{"compound": "Ir2Rh", "system": "(001)-oriented slab, ~11 Å thick, outermost Rh replaced by Co", "method": "PBEsol", "magnetic moment per atom [Bohr magnetons per atom]": 0.17}
{"compound": "B7Cs3O12", "space_group": "R3m, rhombohedral", "method": "PBEsol", "magnetic moment per atom [Bohr magnetons per atom]": 0.00}
{"compound": "Al2La3O9Ti", "space_group": "P-3m1, trigonal", "method": "EV93", "magnetic moment per atom [Bohr magnetons per atom]": 0.07}
{"compound": "Co2Ni2SiSn", "space_group": "Pmc21, orthorhombic", "system": "(1,1) superlattice", "method": "MS1", "magnetic moment per atom [Bohr magnetons per atom]": 0.43}
{"compound": "Al2Fe3La", "space_group": "P6/mmm, hexagonal", "method": "r2SCAN", "magnetic moment per atom [Bohr magnetons per atom]": 0.00}
{"compound": "CoMo2Ti", "space_group": "Imm2, orthorhombic", "system": "parallel spins", "method": "r2SCAN", "magnetic moment per atom [Bohr magnetons per atom]": 0.38}
{"compound": "AgCMo6", "space_group": "R-3, rhombohedral", "method": "r2SCAN", "magnetic moment per atom [Bohr magnetons per atom]": 0.00}
{"compound": "NdAsO3", "space_group": "P21/m", "method": "r2SCAN+rVV10", "remark": "4f moments left out", "magnetic moment per atom [Bohr magnetons per atom]": 0.00}
{"compound": "InOSc3", "space_group": "P63/mmc, hexagonal", "method": "r2SCAN", "remark": "the magnetic order is undecided", "magnetic moment per atom [Bohr magnetons per atom]": 0.09}
{"compound": "H7LaMnNi4", "space_group": "F-43m, cubic", "method": "r2SCAN", "magnetic moment per atom [Bohr magnetons per atom]": 0.23}
{"compound": "La2MnO6Rh", "space_group": "C2/m, monoclinic", "method": "r2SCAN+U", "magnetic moment per atom [Bohr magnetons per atom]": 0.00, "expt.": "LaRh0.5Mn0.5O3 (perovskite, partially B-site disordered, Pnma): saturation moment per atom 0.34 μB (film, 10 K, SQUID magnetometry)"}
{"compound": "AlGe5", "space_group": "Pmma, orthorhombic", "method": "r2SCAN", "magnetic moment per atom [Bohr magnetons per atom]": 0.00}
{"compound": "Cs3F6Np", "space_group": "C2/m, monoclinic", "method": "r2SCAN", "magnetic moment per atom [Bohr magnetons per atom]": 0.40}
{"compound": "AsHfNiO6", "space_group": "P42nm, tetragonal", "method": "r2SCAN+U", "magnetic moment per atom [Bohr magnetons per atom]": 0.11}
{"compound": "F6KNiRh", "space_group": "Imma, orthorhombic", "method": "r2SCAN+U", "magnetic moment per atom [Bohr magnetons per atom]": 0.00}
{"compound": "MnTh2Se5", "space_group": "C2/c", "method": "r2SCAN+rVV10", "magnetic moment per atom [Bohr magnetons per atom]": 0.00}
{"compound": "CrN", "space_group": "I4/mmm, tetragonal", "system": "-3% uniaxial deformation along [100], cell otherwise fixed", "method": "r2SCAN", "magnetic moment per atom [Bohr magnetons per atom]": 0.00}
{"compound": "Ni3N", "space_group": "P6322", "method": "r2SCAN", "magnetic moment per atom [Bohr magnetons per atom]": 0.00}
{"compound": "F8Ni2Pt", "space_group": "C2/m, monoclinic", "method": "GAM", "remark": "not the ground state", "magnetic moment per atom [Bohr magnetons per atom]": 0.36}
{"compound": "AuF3Zn", "space_group": "P21/c, monoclinic", "method": "r2SCAN", "remark": "the magnetic order is undecided", "magnetic moment per atom [Bohr magnetons per atom]": 0.05}
{"compound": "As4CoCr3", "space_group": "P2/m, monoclinic", "method": "r2SCAN", "magnetic moment per atom [Bohr magnetons per atom]": 0.47}
{"compound": "AgSO4·H2O", "space_group": "P-1, triclinic", "method": "r2SCAN", "magnetic moment per atom [Bohr magnetons per atom]": 0.00}
{"compound": "Y2CuO4", "space_group": "I4/mmm", "method": "r2SCAN", "magnetic moment per atom [Bohr magnetons per atom]": 0.00}
{"compound": "Cs2Ce2TiS6", "space_group": "C2/m", "method": "r2SCAN+rVV10", "magnetic moment per atom [Bohr magnetons per atom]": 0.18}
{"compound": "LaRuSi", "space_group": "P4/nmm, tetragonal", "method": "r2SCAN", "magnetic moment per atom [Bohr magnetons per atom]": 0.00}
{"compound": "CuGdGe2Mn", "space_group": "I-4m2, tetragonal", "method": "LDA", "magnetic moment per atom [Bohr magnetons per atom]": 1.99}
{"compound": "AcCoO6Rh", "space_group": "P312, trigonal", "method": "r2SCAN+U", "magnetic moment per atom [Bohr magnetons per atom]": 0.00}
{"compound": "Cu3F12Rb2Y", "space_group": "C2, monoclinic", "method": "r2SCAN", "magnetic moment per atom [Bohr magnetons per atom]": 0.00}
{"compound": "Au3K2P2Rb", "space_group": "R-3m, rhombohedral", "method": "r2SCAN+rVV10", "magnetic moment per atom [Bohr magnetons per atom]": 0.00}
{"compound": "full-Heusler Co2MnSi", "method": "AM05", "magnetic moment per atom [Bohr magnetons per atom]": 1.25, "expt.": "saturation moment per atom 1.27 μB (full-Heusler, bulk)"}
{"compound": "CoSb2Sc3Zr3", "space_group": "P-62m, hexagonal", "method": "PBEsol", "magnetic moment per atom [Bohr magnetons per atom]": 0.00}
{"compound": "MnO", "space_group": "P63mc", "system": "on the lattice of CdO", "method": "HSE06", "magnetic moment per atom [Bohr magnetons per atom]": 2.50}